First-principles data

CsCuUS₄ in P2₁/m, no. 11 was studied in HSE06 hybrid DFT, where its theoretical band gap equals 0.00 eV.
1L InSe supported on Cr (100) was studied in r²SCAN+rVV10 (remark: the sheet didn't stay whole), where its unrelaxed W_sep equals 4.978 J m⁻², its equilibrium interlayer distance d_eq equals 1.662 angstrom, its contact work function equals 4.156 eV and its vacuum level shift on adding the 2D layer equals 1.188 eV.
Within r²SCAN+rVV10, KLi₂Np₃S₈ in R3m, no. 160 is found to have a formation energy relative to the convex hull of 125 meV atom⁻¹, an E_coh of 4.69 eV per atom, a D_calc of 4.88 g cm⁻³ and a spin-orbit-corrected formation energy per atom of -1.585 eV per atom.
CuMg₂GaTe₄ in I4̄2m, no. 121 was studied in MACE-MPA-0 (machine-learned potential), where its heat of formation equals -0.58 eV per atom.
Within r2SCAN meta-GGA, La₂Ru₃Si₅ in P4/mnc, no. 128 is found to have a partial DOS of La 5d states at E_F per eV and La atom of 0.42, a partial DOS of La 4f states at E_F per eV and La atom of 0.084, a partial DOS of Ru 4d states at E_F per eV and Ru atom of 0.55 and a partial DOS of Si 3p states at E_F per eV and Si atom of 0.21.
ScOsH₅ in Cmcm, no. 63 was studied in r2SCAN meta-GGA, where its mean Bader atomic volume of scandium equals 10.1 Å³, its mean Bader atomic volume of osmium equals 17.0 Å³ and its mean Bader atomic volume of hydrogen equals 5.4 Å³.
Within DFT (PBEsol), YScAl₄N₆ in Pm, no. 6 (-1.2% uniaxial strain along [001]) is found to have an electron effective mass m* of 0.32 mₑ.
Ba2InSn6 in P-3m1 was studied in r2SCAN meta-GGA, where its product of resistivity and electron mean free path along the least favourable axis equals 49.3 ×10⁻¹⁶ Ω m².
Within r2SCAN meta-GGA, alpha-Rb₂Al₂O(BO₃)₂ is found to have an elastic constant C11 of 74.2 GPa, an elastic constant C12 of 34.6 GPa, an elastic constant C13 of 22.6 GPa, an elastic constant C22 of 59.2 GPa, an elastic constant C23 of 29.2 GPa and an elastic constant C33 of 60.3 GPa.
MgPd₅Se in P4/mmm, no. 123 was studied in r2SCAN meta-GGA, where its volume-specific absorption cross-section σ_abs/V of a small sphere in H₂O (400–700 nm) equals 18 μm²/μm³ and its volume-specific absorption cross-section σ_abs/V of a small sphere in H₂O (700–1350 nm) equals 2.8 μm²/μm³.
As measured, unstrained ZrSiO4 (I41/a) has a volume of 10.09 Å³/atom (diffraction). scheelite-type ZrSiO₄ (-0.75% biaxial strain in the (110) plane) was studied in rigid-ion Morse (force field), where its average volume per atom equals 9.8 Å^3/atom.
Within r2SCAN meta-GGA, Bi6Ti3WO18 in P1 is found to have an electron effective mass m* of 1.50 mₑ.
Within HSE06 hybrid DFT, the As_N-Li_Ga associate in GaN (remark: As_N–Li_Ga can rearrange into a lower defect) is found to have a donor level (+/0) above E_v of 1.12 eV, a donor level (+/0) below E_c of 2.08 eV, an acceptor level (0/-) above E_v of 1.33 eV, an acceptor level (0/-) below E_c of 1.87 eV, a double acceptor level (-/2-) above E_v of 2.15 eV and a double acceptor level (-/2-) below E_c of 1.05 eV.
In₂Ga₂P₃As in R3m, no. 160 was studied in vdW-DF-C09, where its theoretical band gap equals 0.37 eV.
Zr₃Fe₃GaGe₂ (101̄0) in P6̄2m, no. 189 (Zr-terminated, with Ge beneath) was studied in r2SCAN meta-GGA, where its local magnetic moment of the topmost Fe atoms equals 2.93 μ_B.
Within r²SCAN+rVV10, C₆H₁₆Br₆N₄O₄Re in P1̄, no. 2 is found to have an effective hole mass along the crystallographic c axis of 2.4 mₑ, an effective mass of holes in a direction inclined at 16° to [111] of 33 mₑ and an effective mass of holes in a direction inclined at 11° to [11̄0] of 36 mₑ.
Within r2SCAN meta-GGA, Rb₄ZnCdPbSn in Cm, no. 8 is found to have a reciprocal of the direction-averaged inverse hole effective mass of 0.992 mₑ.
AgZnIn₂ in Amm2, no. 38 was studied in r2SCAN meta-GGA, where its average volume per atom equals 20.8 Å^3/atom.
Within r²SCAN+rVV10, Li₂In₂Se₃S in C2, no. 5 is found to have a hole effective mass m_h* at 17° from [100] of 0.39 mₑ, a m_h* along b of 1.1 mₑ and a hole effective mass at 17° from the normal to the ab plane of 4.1 mₑ.
Within r2SCAN meta-GGA, cubic Laves phase LaAl₂ is found to have a temperature coefficient of resistivity at 300 K of 0.36 % per K, a specific electrical resistance at 77 K of 8.0 micro-ohm cm, a 8 nm wire resistivity at 300 K along the best of three axes of 73 micro-ohm cm, a current-weighted electron mean free path at 300 K of 4.1 nm, a Drude momentum relaxation time at 300 K of 6.9 fs and an electronic contribution to the thermal conductivity at 300 K (Wiedemann–Franz law) of 15 W m-1 K-1.
Within r²SCAN+rVV10, CsNaCdS₂ in I4̄m2, no. 119 is found to have a splitting of the top two valence bands of 0.09 eV.
Within r²SCAN with HSE06 band edges, Zn_Rh in ZnRhF₅ in C2/c, no. 15 (in the growth that favours it most) (remark: further charges may be stable) is found to have a formation energy at the VBM for charge state 0 of -0.06 eV and a formation energy at the VBM for charge state -1 of 1.05 eV.
Within r²SCAN with HSE06 band edges, V_Ge in monoclinic Cu₂GeS₃ (in the growth that favours it most) is found to have a formation energy at the VBM for charge state -1 of 3.88 eV, a formation energy at the VBM for charge state -2 of 4.25 eV, a formation energy at the VBM for charge state -3 of 5.21 eV and a formation energy at the VBM for charge state -4 of 7.08 eV.
Within HSE06 hybrid DFT, Rb2NaTiCl6 in C2/m is found to have a theoretical lowest direct bandgap of 2.84 eV.